r2SCAN predicts that trigonal GaYGe (space group P3m1) has a mean Bader effective charge Q_B of Y of 1.61 e, a mean Bader effective charge Q_B of Ga of -0.50 e and a mean Bader effective charge Q_B of Ge of -1.12 e.

In the lab, Cs2CaAg2(SCN)6·2H2O (P21/c) shows a volume of 20.02 Å³/atom (293 K, diffraction). r²SCAN+rVV10 predicts that monoclinic Cs2CaAg2(SCN)6·2H2O (space group P21/c) has a V/N of 19.1 Å^3/atom.

r²SCAN+rVV10 predicts that monoclinic SnHg2Br8 (space group C2/m) has a number of 5d electrons per mercury atom in filled states of 9.9, an occupied Hg 5d band center relative to the valence band maximum of -5.95 eV, a number of 5s electrons per tin atom in filled states of 1.2, an occupied Sn 5s band center relative to the valence band maximum of -7.98 eV, a number of 5p electrons per tin atom in filled states of 1.9 and a number of 4p electrons per bromine atom in filled states of 5.4.

r2SCAN gives tetragonal AlGa2MgLa (space group I-4m2) a 300 K lattice-scattering resistivity in the basal plane of 48.09 μΩ-cm, a phonon-limited resistivity along the c axis at room temperature of 32.54 μΩ-cm, an e-ph coupling constant of 0.587 and a 300 K electron mean free path of 5.291 nm.

r²SCAN+rVV10 gives rhombohedral InBiSe2 (space group R-3m) a Bi 6s contribution to N(E_F) in states per eV per Bi atom of 0.002, a Bi 6p contribution to N(E_F) in states per eV per Bi atom of 0.024, an In 5s contribution to N(E_F) in states per eV per In atom of 0.024, an In 5p contribution to N(E_F) in states per eV per In atom of 0.011 and a Se 4p contribution to N(E_F) in states per eV per Se atom of 0.018.

r2SCAN predicts that monoclinic NbAlBa4O8 (space group P21/c) has an elastic constant C46 of 2.4 GPa.

PBEsol with spin–orbit coupling predicts that trigonal Hf2YN3 (space group P-3m1) has an electrical resistivity at 300 K of 13.0 μΩ-cm.

r2SCAN predicts that tetragonal GaIr2CaAs (space group P4/nmm) has a 450 nm reflectance of 50 %, a 550 nm reflectance of 46 %, a 633 nm reflectance of 51 % and a 650 nm reflectance of 52 %.